The electron affinity of rhodium is 1.14 eV.

The electron affinity of the gold atom is 2.31 eV.

The electron affinity of cadmium is not positive, as its atom forms no stable anion.

The measured electron affinity of arsenic is 0.80 eV.